First-principles data

We ran r2SCAN on ScCuZn2 (Cmcm) and found that its energy above hull (E_hull) is 17 meV per atom, its atomization energy per atom is 3.03 eV per atom, its Fermi-level density of states is 0.50 per eV per atom, its unrenormalised electronic heat capacity coefficient is 4.76 mJ/(mol K²) and its theoretical density is 6.39 g cm⁻³.

We ran r²SCAN+rVV10 on SnMoO2 (tin molybdenum oxide) (C2/m, no. 12) and found that its energy above hull (E_hull) is 242 meV per atom, its atomization energy per atom is 5.17 eV per atom, its Fermi-level density of states is 0.15 per eV per atom, its unrenormalised electronic heat capacity coefficient is 1.44 mJ/(mol K²), its theoretical density is 7.09 g cm⁻³ and its formation energy with SOC is -1.371 eV per atom.

We ran PBEsol+DMFT on W5MoN6 (P3m1) (-2% biaxial strain in the (0001) plane) and found that its electronic specific heat coefficient is 18.96 mJ/(mol K²).

We ran r2SCAN on Ba2Cu(OH)6 (P21/c, no. 14) and found that its vibrational entropy S_vib at T = 50 K is 27 J/(mol K), its vibrational entropy S_vib at T = 100 K is 82 J/(mol K), its vibrational entropy S_vib at T = 200 K is 188 J/(mol K), its vibrational entropy S_vib at T = 298 K is 272 J/(mol K), its vibrational entropy S_vib at T = 600 K is 454 J/(mol K) and its vibrational entropy S_vib at T = 1000 K is 610 J/(mol K).

When CdGaSbTe (R3m) is calculated with r²SCAN+rVV10, harmonic, the maximum phonon frequency (r2SCAN) is 219 cm^-1, the vibrational entropy S_vib at 298 K (r2SCAN) is 171.2 J/(mol K), the frequency of the most unstable phonon mode from r2SCAN (negative, or 0 if all modes are stable) is 0 cm^-1, the square root of the one-axis MSD of tellurium atoms at 0 K calculated with the r²SCAN functional is 0.0417 Å, the tellurium phonon band centre ωav (r2SCAN) is 113 cm^-1 and the tellurium mean force constant ⟨F⟩ calculated with r2SCAN is 118 N/m.

When Ti4Sn2CP (P-3m1, no. 164) is calculated with r2SCAN, the energy above hull (E_hull) is 69 meV per atom, the atomization energy per atom is 5.31 eV per atom, the Fermi-level density of states is 0.53 per eV per atom, the unrenormalised electronic heat capacity coefficient is 10.00 mJ/(mol K²), the theoretical density is 5.99 g cm⁻³ and the formation energy with SOC is -0.779 eV per atom.

We ran r2SCAN on Ce2HoYN4 (cerium holmium yttrium nitride) (P2/m, no. 10) and found that its energy above hull (E_hull) is 19 meV per atom, its Fermi-level density of states is 0.50 per eV per atom, its unrenormalised electronic heat capacity coefficient is 9.52 mJ/(mol K²), its theoretical density is 7.95 g cm⁻³ and its total magnetic moment without the Ho 4f contribution is 0.00 μB per formula unit.

We ran r2SCAN on Ca3Au2Zn9 (Immm) and found that its energy above hull (E_hull) is 46 meV per atom, its atomization energy per atom is 2.25 eV per atom, its Fermi-level density of states is 0.36 per eV per atom, its unrenormalised electronic heat capacity coefficient is 11.8 mJ/(mol K²), its theoretical density is 7.13 g cm⁻³ and its formation energy with SOC is -0.377 eV per atom.

We ran r2SCAN on intermetallic Ta4CoRh (P4/mcc, no. 124) and found that its energy above hull (E_hull) is 55 meV per atom, its atomization energy per atom is 7.26 eV per atom, its Fermi-level density of states is 0.67 per eV per atom, its unrenormalised electronic heat capacity coefficient is 9.42 mJ/(mol K²), its theoretical density is 15.19 g cm⁻³ and its formation energy with SOC is -0.267 eV per atom.

We ran PBEsol+DMFT on intermetallic Mn2Ga2AlIn (Cm, no. 8) and found that its electronic specific heat coefficient is 65.76 mJ/(mol K²).

We ran PBEsol+DMFT on intermetallic LuNi3Cu2 (P6/mmm, no. 191) and found that its electronic specific heat coefficient is 15.672 mJ/(mol K²).

When MgPdAgZn (F-43m) is calculated with r2SCAN, the energy above hull (E_hull) is 32 meV per atom, the atomization energy per atom is 2.93 eV per atom, the Fermi-level density of states is 0.30 per eV per atom, the unrenormalised electronic heat capacity coefficient is 2.88 mJ/(mol K²) and the theoretical density is 8.11 g cm⁻³.

When intermetallic BaSrCu (Pm, no. 6) is calculated with r²SCAN+rVV10, the energy above hull (E_hull) is 63 meV per atom, the atomization energy per atom is 2.74 eV per atom, the Fermi-level density of states is 0.59 per eV per atom, the unrenormalised electronic heat capacity coefficient is 4.14 mJ/(mol K²) and the theoretical density is 3.71 g cm⁻³.

When intermetallic Pd5Au4Zn (P4/mmm, no. 123) is calculated with r2SCAN, the energy above hull (E_hull) is 9 meV per atom, the atomization energy per atom is 3.78 eV per atom, the Fermi-level density of states is 0.40 per eV per atom, the unrenormalised electronic heat capacity coefficient is 9.4 mJ/(mol K²), the theoretical density is 14.63 g cm⁻³ and the formation energy with SOC is -0.224 eV per atom.

When A15 Zr3Au (Pm-3n, no. 223) is calculated with r2SCAN, the energy above hull (E_hull) is 0.0 meV per atom, the atomization energy per atom is 5.50 eV per atom, the Fermi-level density of states is 0.92 per eV per atom, the unrenormalised electronic heat capacity coefficient is 8.68 mJ/(mol K²), the theoretical density is 9.35 g cm⁻³ and the formation energy with SOC is -0.406 eV per atom.

We ran r2SCAN on GaB3P4 (Cm, no. 8) and found that its average linear thermal expansion coefficient at 300 K is 3.509 ppm/°C, its overall Grueneisen parameter (T = 300 K) is 0.697, its Cp(300 K) is 136.88 J/(mol K) and its S(298.15 K) is 111.84 J/(mol K).

When Sr5Mn5O13 (strontium manganese oxide) (P4/m, no. 83) is calculated with r²SCAN+U, the constant-volume heat capacity at 50 K is 67 J/(mol K), the constant-volume heat capacity at 100 K is 202 J/(mol K), the constant-volume heat capacity at 200 K is 382 J/(mol K), the constant-volume heat capacity at 298 K is 465 J/(mol K), the constant-volume heat capacity at 600 K is 540 J/(mol K) and the constant-volume heat capacity at 1000 K is 561 J/(mol K).

We ran r²SCAN+rVV10 on amorphous Al0.75Sr0.25O1.375 (remark: a learned potential made the glass) and found that its phonon entropy at 300 K is 2.01 k_B per atom and its ZPVE is 82.0 meV per atom.

We ran r2SCAN on intermetallic TbAl (Pbcm, no. 57) and found that its constant-volume heat capacity at 50 K is 17.2 J/(mol K), its constant-volume heat capacity at 100 K is 32.4 J/(mol K), its constant-volume heat capacity at 200 K is 43.6 J/(mol K), its constant-volume heat capacity at 298 K is 46.8 J/(mol K), its constant-volume heat capacity at 600 K is 49.0 J/(mol K) and its constant-volume heat capacity at 1000 K is 49.6 J/(mol K).

When CaTa4O11 (calcium tantalum oxide) (P6322, no. 182) is calculated with r2SCAN, the average atomic volume at 300 K is 12.97 Å³ per atom, the crystal density (300 K) is 7.52 g cm⁻³, the static bulk modulus B0 is 189 GPa, the bulk modulus B at 0 K is 187 GPa, the bulk modulus B at 300 K is 186 GPa and the constant-pressure heat capacity at 300 K is 302 J/(mol K). As measured, CaTa4O11 (P6322) has a volume of 12.84 Å³/atom (diffraction) and a density of 7.6 g/cm³ (X-ray density).

When intermetallic Ca6MgAl (I4/mmm, no. 139) is calculated with r2SCAN, the energy above hull (E_hull) is 36 meV per atom, the atomization energy per atom is 2.30 eV per atom, the Fermi-level density of states is 0.80 per eV per atom, the unrenormalised electronic heat capacity coefficient is 15.04 mJ/(mol K²) and the theoretical density is 1.71 g cm⁻³.

When KAgSbSe3 (P21/m) is calculated with r²SCAN+rVV10, the energy above hull (E_hull) is 65 meV per atom, the atomization energy per atom is 3.01 eV per atom, the Fermi-level density of states is 0.58 per eV per atom, the unrenormalised electronic heat capacity coefficient is 8.16 mJ/(mol K²), the theoretical density is 5.14 g cm⁻³ and the formation energy with SOC is -0.509 eV per atom.

When intermetallic Ca2ZnAl3 (Cm, no. 8) is calculated with r2SCAN, the energy above hull (E_hull) is 13 meV per atom, the atomization energy per atom is 3.08 eV per atom, the Fermi-level density of states is 0.37 per eV per atom, the unrenormalised electronic heat capacity coefficient is 5.16 mJ/(mol K²) and the theoretical density is 2.85 g cm⁻³.

When intermetallic Ti2Ni3Ir3 (Pmmm, no. 47) is calculated with r2SCAN, the energy above hull (E_hull) is 12 meV per atom, the atomization energy per atom is 6.21 eV per atom, the Fermi-level density of states is 0.53 per eV per atom, the unrenormalised electronic heat capacity coefficient is 10.08 mJ/(mol K²), the theoretical density is 13.6 g cm⁻³ and the formation energy with SOC is -0.624 eV per atom.